[r²SCAN+rVV10] Tl2Nb3Br9 [C2/m]: formation energy relative to the convex hull = 0.0 meV atom⁻¹, cohesion energy = 3.80 eV/atom, density ρ = 5.82 g/cm³, formation energy with SOC = -1.029 eV/atom
[r²SCAN+rVV10] C8H11N3O3S [P-1]: formation energy relative to the convex hull = 235 meV atom⁻¹, cohesion energy = 4.63 eV/atom, density ρ = 1.52 g/cm³
[r²SCAN+rVV10] K2Sn2S5 [C2/c]: formation energy relative to the convex hull = 0.0 meV atom⁻¹, cohesion energy = 3.62 eV/atom, density ρ = 3.36 g/cm³, formation energy with SOC = -0.930 eV/atom [experiment: density = 3.33 g/cm³ (monoclinic, calculated from the measured cell, X-ray)]
[r²SCAN+rVV10] Ge2IF3 [C2221]: formation energy relative to the convex hull = 46 meV atom⁻¹, cohesion energy = 3.74 eV/atom, density ρ = 4.51 g/cm³, formation energy with SOC = -1.692 eV/atom
[DFT (r2SCAN)] HfFeH3 [Cmcm]: formation energy relative to the convex hull = 34 meV atom⁻¹, cohesion energy = 3.93 eV/atom, density ρ = 10.16 g/cm³, formation energy with SOC = -0.323 eV/atom
[DFT (r2SCAN)] RbHgF5 [C2/m]: formation energy relative to the convex hull = 1 meV atom⁻¹, cohesion energy = 2.47 eV/atom, density ρ = 4.98 g/cm³, formation energy with SOC = -1.696 eV/atom
[r²SCAN+rVV10] CoC6O2N6H8 [C2/m]: formation energy relative to the convex hull = 290 meV atom⁻¹, cohesion energy = 4.66 eV/atom, density ρ = 1.78 g/cm³
[DFT (r2SCAN)] CsBa2Nb3O10 [P4/mmm]: formation energy relative to the convex hull = 0.0 meV atom⁻¹, cohesion energy = 6.33 eV/atom, density ρ = 5.63 g/cm³
[r²SCAN+rVV10] BiSBr [Pnma]: formation energy relative to the convex hull = 16 meV atom⁻¹, cohesion energy = 3.01 eV/atom, density ρ = 6.10 g/cm³, formation energy with SOC = -0.530 eV/atom [experiment: density = 6.83 g/cm³ (298 K, X-ray), formation enthalpy = -168 kJ/mol, or -0.581 eV per atom (at 298 K, from decomposition pressures)]
[r²SCAN+rVV10] Sr3Ce2HfAs6 [C2/m]: formation energy relative to the convex hull = 9 meV atom⁻¹, cohesion energy = 4.75 eV/atom, density ρ = 6.01 g/cm³, formation energy with SOC = -1.453 eV/atom
[DFT (r2SCAN)] NaGaP [C2/m]: formation energy relative to the convex hull = 0.0 meV atom⁻¹, cohesion energy = 2.94 eV/atom, density ρ = 3.21 g/cm³
[DFT (r2SCAN)] SrYON [Pbcm]: formation energy relative to the convex hull = 128 meV atom⁻¹, cohesion energy = 5.73 eV/atom, density ρ = 4.61 g/cm³
[DFT (r2SCAN)] Na4(O2)F6 [P-1]: formation energy relative to the convex hull = 76 meV atom⁻¹, cohesion energy = 3.19 eV/atom, density ρ = 2.49 g/cm³
[r²SCAN+rVV10] FeGa2S4 [P-3m1]: formation energy relative to the convex hull = 27 meV atom⁻¹, density ρ = 3.85 g/cm³
[r²SCAN+U+rVV10] Cs2VI4Br2 [P-1]: formation energy relative to the convex hull = 97 meV atom⁻¹, density ρ = 4.71 g/cm³, formation energy with SOC = -1.144 eV/atom
[r²SCAN+rVV10] 2H-NbS2: formation energy relative to the convex hull = 0.0 meV atom⁻¹, density ρ = 4.45 g/cm³ [experiment: density = 4.41 g/cm³ (hexagonal)]
[r²SCAN+rVV10] CsK2GaBr4 [Cmcm]: formation energy relative to the convex hull = 129 meV atom⁻¹, cohesion energy = 3.01 eV/atom, density ρ = 3.33 g/cm³
[DFT (r2SCAN)] Cs3DyF6 [C2/m] (remark: 4f levels left out): formation energy relative to the convex hull = 0.0 meV atom⁻¹, density ρ = 4.72 g/cm³
[DFT (r2SCAN)] HgPuO4 [P21/c]: formation energy relative to the convex hull = 64 meV atom⁻¹, cohesion energy = 4.38 eV/atom, density ρ = 8.51 g/cm³, formation energy with SOC = -1.937 eV/atom
[r²SCAN+U+rVV10] KAg2MnCl8 [P-1]: formation energy relative to the convex hull = 57 meV atom⁻¹, density ρ = 3.36 g/cm³
[r²SCAN+rVV10] Tl2CuSnBr5 [Cmc21]: formation energy relative to the convex hull = 29 meV atom⁻¹, cohesion energy = 2.97 eV/atom, density ρ = 6.08 g/cm³, formation energy with SOC = -0.733 eV/atom
[r²SCAN+rVV10] BeGeCl4 [Cmcm]: formation energy relative to the convex hull = 61 meV atom⁻¹, cohesion energy = 3.47 eV/atom, density ρ = 2.58 g/cm³
[r²SCAN+U] CoGe(BO3)2 [R-3]: formation energy relative to the convex hull = 12 meV atom⁻¹, density ρ = 4.73 g/cm³
[DFT (r2SCAN)] PbSO3 [P21/m]: formation energy relative to the convex hull = 100 meV atom⁻¹, cohesion energy = 4.25 eV/atom, density ρ = 6.47 g/cm³, formation energy with SOC = -1.322 eV/atom [experiment: density = 6.4 g/cm³ (scotlandite, monoclinic, calculated from X-ray cell); PbSO3 (phase not stated): formation enthalpy = -669.9 kJ/mol, or -1.389 eV/atom (298 K)]
[DFT (r2SCAN)] VRe2Se4 [P1]: formation energy relative to the convex hull = 53 meV atom⁻¹, cohesion energy = 4.86 eV/atom, density ρ = 8.27 g/cm³, formation energy with SOC = -0.571 eV/atom
[DFT (r2SCAN)] AgMg2NpO6 [R3]: formation energy relative to the convex hull = 93 meV atom⁻¹, cohesion energy = 5.12 eV/atom, density ρ = 6.60 g/cm³, formation energy with SOC = -2.393 eV/atom
[r²SCAN+U+rVV10] Rb2CaNiCl6 [R-3m]: formation energy relative to the convex hull = 33 meV atom⁻¹, density ρ = 3.00 g/cm³
[r²SCAN+rVV10] NaAg3HfSe4 [P-43m]: formation energy relative to the convex hull = 71 meV atom⁻¹, cohesion energy = 3.88 eV/atom, density ρ = 5.70 g/cm³, formation energy with SOC = -0.757 eV/atom
[r²SCAN+U] CsCeP4O12 [P21]: formation energy relative to the convex hull = 0.0 meV atom⁻¹, density ρ = 3.33 g/cm³
[DFT (r2SCAN)] RbK2CuF8 [P2/m]: formation energy relative to the convex hull = 24 meV atom⁻¹, cohesion energy = 3.26 eV/atom, density ρ = 3.31 g/cm³
[r²SCAN+rVV10] C6H8CuIN2 [P21/c]: formation energy relative to the convex hull = 181 meV atom⁻¹, cohesion energy = 4.54 eV/atom, density ρ = 2.47 g/cm³, formation energy with SOC = -0.083 eV/atom
[DFT (r2SCAN)] K3TcO2(CN)4 [P-1]: formation energy relative to the convex hull = 194 meV atom⁻¹, cohesion energy = 5.16 eV/atom, density ρ = 2.18 g/cm³